Simulation summary

Within DFT-HSE06, AlGe₃N₅ in #4 is found to have an atomic volume of 12.2 Å3/atom.
ZrAl₂Ge in #119 was studied in DFT-r2SCAN, where its atomic volume equals 17.1 Å3/atom.
Within DFT-r2SCAN, Mg₃Nb₂O₈ in #12 is found to have an atomic volume of 11.8 Å3/atom.
Within DFT-r2SCAN, Sc₅GaSi₂ in #140 is found to have an atomic volume of 20.0 Å3/atom.
CaLa₂ZrO₆ in #146 was studied in DFT-HSE06, where its atomic volume equals 15.0 Å3/atom.
TiVPtTe₆ in #8 was studied in r2SCAN+D3(BJ), where its atomic volume equals 26.6 Å3/atom.
Within DFT-PBEsol, Ba₆CdBiSb in #174 is found to have an atomic volume of 41.9 Å3/atom.
Within DFT-r2SCAN, Ti₃MoMn₂ in #123 is found to have an atomic volume of 15.4 Å3/atom.
ordered Sn₀.₅Ge₀.₅O in #7 was studied in rev-vdW-DF2, where its atomic volume equals 17.8 Å3/atom.
Within r2SCAN+rVV10, KHC₂O₄ in #14 is found to have an atomic volume of 12.0 Å3/atom.
CsKIn₂F₆ in #31 was studied in r2SCAN+rVV10, where its atomic volume equals 19.3 Å3/atom.
Nb₄SiSb₄ in #87 was studied in DFT (LDA), where its atomic volume equals 19.6 Å3/atom.
BaPdTe in Cmcm was studied in PBE0, where its atomic volume equals 29.3 Å3/atom.
BaLa2Nb2O9 in I4/mmm (-0.5% uniaxial strain along [100]) was studied in DFT-HSE06, where its atomic volume equals 14.1 Å3/atom.
Within DFT-r2SCAN, MnP-type FeP in #62 is found to have an atomic volume of 11.3 Å3/atom. Experimentally, it has a volume of 11.80 Å³/atom (diffraction).
Within PET-OMat-S (machine-learned potential), NbCu2Co in P4/mmm is found to have an atomic volume of 13.2 Å3/atom.